DFT results

According to r2SCAN shifted to the HSE06 gap, K2MoH7 (C2/c) has a calculated onset above band gap of 1.75 eV, an onset of direct absorption at 10 per μm of 3.59 eV, a direct absorption at 589 nm of 0.00 per μm and an efficiency of an ideal solar cell 0.5 μm thick by direct absorption of 0.6 %.
At the HSE06 hybrid DFT level, Mg2TiTa2O8 (C2/c) shows a sizes of the largest moments within atomic spheres (Ti) of 1.30 μB.
According to r2SCAN meta-GGA, InPS4 (I-4) has a volume of 25.0 Å³/atom. In experiments on it, the volume is 23.87 Å³/atom (diffraction).
According to r2SCAN meta-GGA, Sr2CdZrS5 (Cmc21) has an energy above hull of 39 meV/atom, a cohesive energy of 4.64 eV/atom and a density of 4.13 g/cm³.
According to HSE06 hybrid DFT, K2ThI2Br4 (I4/mmm) has a calculated least direct gap of 4.61 eV, a calculated band gap with spin-orbit coupling of 4.34 eV and a calculated least direct gap with spin-orbit coupling of 4.34 eV.
According to r2SCAN meta-GGA, ZnH2Se2O8 (P2_1/c) has a quadrupole coupling size (H) of 0.194 MHz, a highest NQR line (H) of 0.155 MHz, a field gradient Vzz (Se) of 7.29 ×10²¹ V/m² and a field gradient's asymmetry (Se) of 0.33.
According to r2SCAN+rVV10, C6H4Cl3CsN2O3 (P21/m) has a mean Bader charge (Cs) of 0.91 e, a mean Bader charge (C) of 0.67 e, a mean Bader charge (O) of -1.27 e, a mean Bader charge (N) of -1.29 e, a mean Bader charge (H) of 0.54 e and a mean Bader charge (Cl) of -0.22 e.
According to r2SCAN meta-GGA, Lu2Hf2N (P-3m1) has a bulk modulus of 92 GPa.
At the r2SCAN+rVV10 level, PtP2S6 (C2) shows an exfoliation energy of 17.3 meV/Å², an exfoliation energy of 56 meV/atom and a layer ionisation energy of 6.43 eV.
At the RPA+ on r2SCAN's orbitals level, Sn migration by the interstitial mechanism in AlN (wurtzite, charge 0) (remark: r2SCAN's barrier changed by +0.33 eV from the smaller supercell to the larger, so it may not be converged in the cell's size; this method missed its lab check) shows a migration barrier (within the (0 0 1) plane) of 1.42 eV.
According to r2SCAN meta-GGA, CoNi7 (Fm-3m) has a log moment slope with log volume of 0.48 and a hydrostatic bulk modulus of 217 GPa.
At the r2SCAN + SOC level, Ag2ZnIn2S5 (Cm) shows a valence spin splitting of 1 meV, a valence spin splitting coefficient α of 0.13 eV Å, a conduction spin splitting of 0.00 meV and a conduction spin splitting coefficient α of 0.09 eV Å.
According to r2SCAN+rVV10, Au2BiSb (Pmmn) has a shear modulus of 21.1 GPa, a Young's modulus of 58.9 GPa, a Poisson ratio of 0.40, a density of 12.4 g/cm³, a hydrostatic bulk modulus of 95.7 GPa and a universal anisotropy index of 0.89.
According to rSCAN, NiAl (P213) has a density of states within about 0.2 eV of the Fermi level of 0.335 states/eV per atom.
According to r2SCAN+rVV10, LiAg5Br6 (P3m1) has an electron mass (in the ab plane) of 0.34 m_e and an electron mass (along c) of 0.46 m_e.
According to r2SCAN+rVV10 with HSE06 band edges, Ia-3 Sc2O3(110) on Fd-3m C(110) has a valence offset (film less substrate) of -2.18 eV and a conduction offset (film less substrate) of -1.80 eV.